Computed values

Task: estimate the r2SCAN meta-GGA result for TaNb5Ru4 in C2/m.
Answer: mean atomic volume 16.1 Å³/atom

Q: What does TM give for BeMg₃Te₄ in P4̄3m, cubic?
A: The mean atomic volume is 30.1 Å³/atom.

Q: What does PET-OMat-S (machine-learned potential) give for Cu₂Gd in Imma, orthorhombic?
A: The mean atomic volume is 18.3 Å³/atom.

Task: estimate the r2SCAN meta-GGA result for SrRuIrSi2 in I-4m2.
Answer: mean atomic volume 18.1 Å³/atom

Q: What does r²SCAN+rVV10 give for C₁₈H₁₉NO in P1̄, triclinic?
A: The mean atomic volume is 9.2 Å³/atom.

Task: estimate the r²SCAN+rVV10 result for AgF₂MoO₄P in P1̄, triclinic.
Answer: mean atomic volume 14.0 Å³/atom

Task: estimate the HSE06 hybrid DFT result for SeV in P6₃/mmc, hexagonal (-2.4% (0001) biaxial strain) (remark: not the ground state).
Answer: mean atomic volume 18.8 Å³/atom
Experiment gives unstrained SeV (P63/mmc) a volume of 16.59 Å³/atom (diffraction).

Task: estimate the r²SCAN+rVV10 result for AsK₂P in P2₁2₁2₁, orthorhombic.
Answer: mean atomic volume 28.8 Å³/atom

Task: estimate the PET-OMat-S (machine-learned potential) result for C₅HfTi₄ in R3̄m, rhombohedral (+3% uniaxial strain parallel to [112̄0]).
Answer: mean atomic volume 10.9 Å³/atom

Task: estimate the GFN1-xTB (tight binding) result for PbSi₃Sn₆ in R3m, rhombohedral.
Answer: mean atomic volume 30.9 Å³/atom

Task: estimate the r2SCAN meta-GGA result for RbMg4Sb3 in R-3m.
Answer: mean atomic volume 31.5 Å³/atom

Q: What does r2SCAN meta-GGA give for CaAl2Si2 in I4/mmm?
A: The mean atomic volume is 18.9 Å³/atom.
In the lab, CaAl2Si2 (P-3m1) shows a volume of 21.11 Å³/atom (diffraction).

Task: estimate the r²SCAN+rVV10 result for Br₂I₄Rb₂Tc in I4/mmm, tetragonal.
Answer: mean atomic volume 36.9 Å³/atom

Task: estimate the DFT-LDA result for F₄Sn in I4/mmm, tetragonal.
Answer: mean atomic volume 12.4 Å³/atom
As measured, it has a volume of 13.01 Å³/atom (diffraction).

Q: What does PET-MAD-S 1.6 (machine-learned potential) give for CuSe₃SrY in Cmcm, orthorhombic?
A: The mean atomic volume is 24.6 Å³/atom.

Task: estimate the HSEsol+SOC result for CdGe₂ in R3̄m, rhombohedral.
Answer: mean atomic volume 21.8 Å³/atom

Task: estimate the DFT-LDA result for CoFeInV in F4̄3m, cubic (remark: not the ground state).
Answer: mean atomic volume 12.5 Å³/atom

Task: estimate the HSE12s result for O₄SiW in I4₁md, tetragonal.
Answer: mean atomic volume 9.2 Å³/atom

Task: estimate the r2SCAN meta-GGA result for Cu4O in Cmme.
Answer: mean atomic volume 12.2 Å³/atom

Task: estimate the DFT-LDA result for PbP in P-3m1.
Answer: mean atomic volume 22.7 Å³/atom

Q: What does r2SCAN meta-GGA give for Ag₂F₅ in C2/c, monoclinic?
A: The mean atomic volume is 14.4 Å³/atom.
Experiment gives Ag2F5 (P-1) a volume of 13.96 Å³/atom (diffraction).

Q: What does SevenNet-0 (machine-learned potential) give for Fe₅MnPd₂ in Pmmm, orthorhombic (-1% (001) biaxial strain) (remark: doubtful: it relaxed to a cell whose proportions differ from the given one's by over 8%)?
A: The mean atomic volume is 12.8 Å³/atom.

Q: What does r2SCAN meta-GGA give for BaGaMg₂Zn in I4mm, tetragonal?
A: The mean atomic volume is 25.9 Å³/atom.

Task: estimate the r2SCAN meta-GGA result for B₆Co₆CrMn₄V in Pmm2, orthorhombic.
Answer: mean atomic volume 9.3 Å³/atom

Task: estimate the r²SCAN+rVV10 result for C₄H₂₂Cl₃NdO₁₀ in P1̄, triclinic.
Answer: mean atomic volume 9.3 Å³/atom
In experiments on it, the volume is 9.65 Å³/atom (293 K, diffraction).

Q: What does DFT-LDA give for C₄HfNb₂Ta in P2/m, monoclinic?
A: The mean atomic volume is 11.0 Å³/atom.

Task: estimate the r2SCAN meta-GGA result for Cs3Bi7O9Te3 in P63cm.
Answer: mean atomic volume 32.7 Å³/atom

Task: estimate the r2SCAN meta-GGA result for AsRuTi in Pnma, orthorhombic.
Answer: mean atomic volume 14.9 Å³/atom

Q: What does r²SCAN+rVV10 give for C₆H₁₂Cl₂CuN₄O₄ in P2₁/c, monoclinic?
A: The mean atomic volume is 9.8 Å³/atom.
In experiments on C6H12Cl2CuN4O4 (P21/c), the volume is 10.05 Å³/atom (100 K, diffraction).

Q: What does DFT-LDA give for CaMnO₂ in P4/mmm, tetragonal (remark: not the ground state)?
A: The mean atomic volume is 11.1 Å³/atom.

Q: What does LAK give for GeSiSn₂ in C2, monoclinic (+2.4% uniaxial strain parallel to [100])?
A: The mean atomic volume is 29.6 Å³/atom.

Q: What does vdW-DF2 give for Zn2C3 in C2/m (remark: doubtful: this method may have relaxed the cell to another structure than the given one)?
A: The mean atomic volume is 12.8 Å³/atom.